Simulation summary

Crystal  Symmetry  System  Theory  Result  experiment
rhombohedral dipotassium magnesium dicarbonate  R-3m  -  PBE+D3  bulk modulus 59 GPa  bulk modulus 57 GPa (single crystal, synchrotron single-crystal XRD in a diamond-anvil cell)
Ag2CdSnSeS3  Cm  (11-2) surface, ending in Ag over S, from the bulk band edges  r2SCAN+rVV10  surface electron affinity 5.27 eV  -